Within G0W0@HSE06, CaZn2Sb2 in P-3m1, No. 164 (start: HSE06) is found to have a lowest direct QP gap from one-shot GW starting from HSE06 of 0.68 eV and a smallest vertical gap relative to the band gap Eg, both from HSE06-based G₀W₀ of 0.00 eV. In the lab, it shows a band gap of 0.26 eV (polycrystal, thermal gap from the Seebeck maximum).
Within G0W0@HSE06, Cd2Zn2TeSe3 in C2, No. 5 is found to have a lowest direct QP gap from one-shot GW starting from HSE06 of 2.25 eV and a smallest vertical gap relative to the band gap Eg, both from HSE06-based G₀W₀ of 0.00 eV.